DFT results

rVV10 gives 1T-TaSe2 ([1-100] axis strained uniaxially by -1%) an average volume per atom of 23 Å³ per atom. In the lab, unstrained TaSe2 (P63/mmc) shows a volume of 21.58 Å³/atom (diffraction). r2SCAN with spin–orbit coupling gives RbGa(SeO4)2 in P-3 a band gap Eg including spin-orbit coupling (r2SCAN) of 4.01 eV. r²SCAN predicts that CsGdCu2P2 in P-3m1 has a magnetization of 0.62 T and a spin polarization ratio at the Fermi level of 28 %. r2SCAN+rVV10 gives Rb3Tl2AgCl6 in C2/m an electron effective mass at 3° from the a axis of 0.53 m_e, an electron effective mass along b of 0.54 m_e and a conduction-band effective mass at 3° from the normal to the (001) plane of 1.3 m_e. HSE06 predicts that the (100) face of Fe2B in I4/mcm (5.0 Å thick) (remark: doubtful: it includes the strain energy of another functional's geometry) has an E_surf of 3.0 J m-2. r²SCAN gives MgW2Ir3 in P4/mmm a stiffness coefficient c11 of 546 GPa, a stiffness coefficient c12 of 93.8 GPa, a stiffness coefficient c13 of 166 GPa, a stiffness coefficient c33 of 324 GPa, a stiffness coefficient c44 of 176 GPa and a stiffness coefficient c66 of 101 GPa. r2SCAN+rVV10 predicts that CsSrBr2Cl in P4/mmm has an electron effective mass m* of 0.39 m_e. r²SCAN gives RhBe in Pm-3m a superconducting gap Δ of 0.026 meV, a London magnetic penetration depth of 26 nm, a ξ of 4200 nm, a renormalized Sommerfeld coefficient γ0(1 + λep) of 4.0 mJ/(K² mol of formula units), a density of states at the Fermi level for both spins of 0.63 per eV per atom and a ħω_p of 8.8 eV. r²SCAN gives BaNi3Ag2 in P6/mmm a magnetization of 0.10 T and a spin polarization ratio at the Fermi level of -69 %. r²SCAN gives MgPt2Zn in P4/mmm a stiffness coefficient c11 of 244 GPa, a stiffness coefficient c12 of 129 GPa, a stiffness coefficient c13 of 138 GPa, a stiffness coefficient c33 of 200 GPa, a stiffness coefficient c44 of 84.2 GPa and a stiffness coefficient c66 of 107 GPa. vdW-DF predicts that RbCaH3 in Pm-3m has a direction-averaged hole mass mh (harmonic mean) of 1.758 m_e, a Voigt–Reuss–Hill shear modulus of 19.19 GPa, a Young's modulus E in the Hill approximation of 45.12 GPa, a C11 of 48.07 GPa, a C12 of 10.72 GPa and a C44 of 19.54 GPa. r²SCAN gives AgCu2GeF8 in P-1 a local magnetic moment on Cu of 0.42 μ_B. HSE03 gives Gd2Mn2Si5Ge in Amm2 an electronic density of states near the Fermi level (within about 0.2 eV) of 0.464 states/eV per atom, a spin polarization near the Fermi level of -48.58 % and a largest local magnetic moment (spin contribution) of 6.965 μ_B. PBEsol gives Pb4Zr3O10 in I4/mmm a formation energy from the elements of -2.3 eV atom⁻¹. r²SCAN gives LaFeNi2 in P6_3/mmc a dNN(Fe–Ni) of 2.40 Å and a dNN(La–Ni) of 2.82 Å. MACE-MPA-0 (machine-learned potential) gives TaCo3Al2 in P4/mmm a Voigt–Reuss–Hill shear modulus of 88.40 GPa, a Young's modulus E in the Hill approximation of 230.6 GPa, a C11 of 297.7 GPa, a C12 of 128.1 GPa, a C13 of 154.2 GPa and a C33 of 298.8 GPa. r2SCAN+rVV10 predicts that C10H16CuIN4Se2 in C2/c has an average volume per atom of 12 Å³ per atom. r²SCAN predicts that In2S3 in Cc has an average volume per atom of 26 Å³ per atom. When In2S3 (R-3c) is measured, the volume is 21.83 Å³/atom (diffraction). N12 predicts that NiPtIr12 in P-1 has an electronic density of states near the Fermi level (within about 0.4 eV) of 1.126 states/eV per atom. r²SCAN gives Sr2BiSbO6 in P2_1/c an electron occupation of the 6s subshell per bismuth atom of 1.8, a VBM-referenced center of mass of the occupied Bi 6s partial DOS of -8.23 eV, an electron occupation of the 6p subshell per bismuth atom of 1.3, a VBM-referenced center of mass of the occupied Bi 6p partial DOS of -4.35 eV, an electron occupation of the 5s subshell per antimony atom of 0.7 and a VBM-referenced center of mass of the occupied Sb 5s partial DOS of -8.26 eV. r2SCAN+rVV10 predicts that Bi2Te3 in C2/m has an electron effective mass m* of 0.15 m_e. When Bi2Te3 (tetradymite, R-3m) is measured, the electron mass is 0.58 m_e (density-of-states). r2SCAN+rVV10 and r2SCAN predicts that Ag2MgSnTe4 in I-42m has an electron Fröhlich coupling constant of 0.127, a polaron binding energy E_pol (electron) of 3.0 meV, an effective mass of the electron polaron of 0.090 m_e, a Fröhlich electron-phonon coupling parameter for holes of 0.281, a polaron binding energy Ep (holes) of 6.7 meV and a hole effective mass including the polaron correction of 0.45 m_e. LAK predicts that Ga5PBi3Sb in Imm2 has an electronic density of states near the Fermi level (within about 0.2 eV) of 0.038 states/eV per atom. the study of a defect (r2SCAN, against HSE06's band edges) gives a vacant O site (VO) in Ba2Sr2HfZr3O12 in P2_1 an O vacancy formation energy under O-poor conditions with the Fermi level at mid-gap of -2.02 eV.